The element promethium has a first ionisation energy of 5.58 eV. Samarium has a first ionisation energy of 5.64 eV.